First-principles data

crystal; space group; system; method; remark; result
amorphous Ti0.37Hf0.32Al0.31O1.845; -; -; r²SCAN+rVV10; a learned potential made the glass; "high-frequency relative permittivity (ε∞) 4.33; static dielectric constant 19.9"
MnCoNiSe3; P21/m, no. 11; -; r²SCAN+rVV10; -; volume 19.0 Å³/atom
Zr2NbAl2; P4/mbm; -; r²SCAN; metallic, and in good metals electrons carry most of the heat; "Pugh ratio (K/G) 1.59; P-wave velocity VP 6.18 km/s; transverse wave speed cT 3.61 km/s; average sound velocity 4.01 km/s; Debye temperature (ΘD) 443 K; minimum lattice thermal conductivity κ_min 1.0 W/m·K"
1T-NiLi2O2; -; -; r²SCAN+U shifted to the HSE06 gap; -; "n(0) 1.84; electronic dielectric constant 3.38; index of refraction n for 589 nm light 1.87; zero-frequency electronic birefringence Δn(0) 0.010; 589 nm birefringence 0.011; reciprocal dispersive power 40"
CaCs2H2Cl2; I4/mmm, no. 139; -; PBEsol ΔSCF, scaled to measurement; -; est. first 4f-to-5d transition energy of Ce(III) in absorption 2.73 eV
Co2TiZr; P4/mmm, no. 123; -; r²SCAN; -; "absolute value of eQV_zz/h at the titanium nucleus 3.05 MHz; max. NQR freq. (Ti) 0.655 MHz; principal component of the electric field gradient at the cobalt site -0.19 ×10²¹ V/m²; EFG asymmetry (Co) 0.00; absolute value of eQV_zz/h at the cobalt nucleus 1.98 MHz; max. NQR freq. (Co) 0.424 MHz"
ZrCoRhSn; F-43m; -; r²SCAN; -; electronic density of states N(EF) with SO coupling 0.16 per eV per atom
RhPdGe2; Pmn21; -; r²SCAN; -; "principal component of the electric field gradient at the rhodium site -3.30 ×10²¹ V/m²; EFG asymmetry (Rh) 0.71; principal component of the electric field gradient at the palladium site 4.67 ×10²¹ V/m²; EFG asymmetry (Pd) 0.15; absolute value of eQV_zz/h at the palladium nucleus 74.5 MHz; max. NQR freq. (Pd) 22.3 MHz"
Zn2AuLaSi; Imm2, no. 44; with the lattice vectors of LaAuZn2Ge; r²SCAN; -; computed VBM–CBM gap 0.00 eV
Sr4HgTl3; I4/mmm; -; r²SCAN; -; "intensity reflection coefficient at 450 nm 61 %; intensity reflection coefficient at 550 nm 54 %; intensity reflection coefficient at 633 nm 73 %; intensity reflection coefficient at 650 nm 74 %"
AlHfIr2; I4/mmm, no. 139; -; r²SCAN; -; "resistivity temperature coefficient α at 300 K 0.35 % per K; resistivity ρ at T = 77 K 2.3 uOhm cm; 8 nm wire resistivity at 300 K along the best of three axes 6.6 uOhm cm; current-weighted MFP at 300 K 16 nm; Drude scattering time τ at 300 K 15 fs; electronic thermal conductivity LσT at 300 K (Wiedemann–Franz) 63 W/m·K"
Fe8ZrYB2; P6/mmm, no. 191; -; r²SCAN; -; "average net Bader charge per Y atom 1.66 e; average net Bader charge per Zr atom 1.59 e; average net Bader charge per Fe atom -0.20 e; average net Bader charge per B atom -0.84 e"
TaW3Mo4; Immm; (010) surface, 8.9 Å film; r²SCAN; -; "average nearest-neighbor distance 2.683 Å; z_max − z_min of the slab's atomic positions 6.808 Å; min. internuclear distance 2.661 Å"
Cs4BeAs2; R-3m; -; HSE; -; computed Eg^dir 1.781 eV
BaMo4O16P2; I-42m, no. 121; Ba interstitial (Ba_i), in the growth limit that most favours this defect; r²SCAN with HSE06 band edges; further charges may be stable; formation energy with the Fermi level at midgap 3.28 eV
defect chalcopyrite Ga2ZnSe4; I-4, no. 82; -; r²SCAN+rVV10; -; formation energy per atom -0.76 eV/atom